Simulation summary

Formula & Space group & System & Functional & Theoretical VBM–CBM gap [eV] & measured \\
\hline
BaPbTe$_2$ & No. 166 & - & DFT-PBEsol & 1.57 & - \\
B19 TiPd & No. 51 & (100)-plane biaxial strain: +1.2% & r2SCAN+rVV10 & 0.00 & - \\
TiCoNiGa & F-43m & - & hybrid DFT (HSE06) & 0.00 & - \\
CaSnC2O6 & R-3 & - & QSGW & 6.66 & - \\
GaB2As3 & P3m1 & - & hybrid DFT (HSE06) & 0.81 & - \\
Lu$_2$TeO$_6$ & No. 41 & spin-unpolarized & DFT (r2SCAN) & 1.38 & - \\
ZrTe$_2$ & No. 166 & (0001)-plane biaxial strain: -1% & r2SCAN+rVV10 & 0.00 & - \\
Sr$_2$Sb$_2$O$_2$S$_3$ & No. 12 & +2.4% (001) biaxial strain, out-of-plane dimension fixed & DFT (r2SCAN) & 1.32 & unstrained Sr2Sb2O2S3 (P21/c): band gap 2.44 eV (powder, diffuse reflectance) \\
K$_2$MgCl$_2$I$_2$ & No. 139 & under 1.5 GPa & hybrid DFT (HSE06) & 4.88 & - \\
sulvanite Cu$_3$NbS$_4$ & - & - & PBE+D3 & 1.65 & - \\
Sc2CS & R-3m & on the lattice of Sc2NS & DFT (r2SCAN) & 0.00 & - \\
USb$_2$S$_6$ & No. 12 & - & hybrid DFT (HSE06) & 1.07 & - \\